DFT results

BiVO$_{4}$ (bismuth vanadium oxide) (C2) by r²SCAN -> Bi-site V$_{zz}$ -37.0 ×10²¹ V/m², Bi-site field-gradient asymmetry parameter 0.38, unsigned quadrupole coupling constant (QCC) of Bi 377 MHz, highest NQR transition frequency for Bi 62.2 MHz, V-site V$_{zz}$ -1.44 ×10²¹ V/m², V-site field-gradient asymmetry parameter 0.02; vs lab value: BiVO4 (C2/c): field gradient asymmetry = 0.38 (for V, by solid-state ⁵¹V NMR, on a polycrystal)
FeMgCuLaO$_{6}$ (Pc) by r2SCAN+U -> La-site V$_{zz}$ -12.0 ×10²¹ V/m², La-site field-gradient asymmetry parameter 0.88, unsigned quadrupole coupling constant (QCC) of La 59.9 MHz, highest NQR transition frequency for La 11.8 MHz, Cu-site V$_{zz}$ -14.3 ×10²¹ V/m², Cu-site field-gradient asymmetry parameter 0.03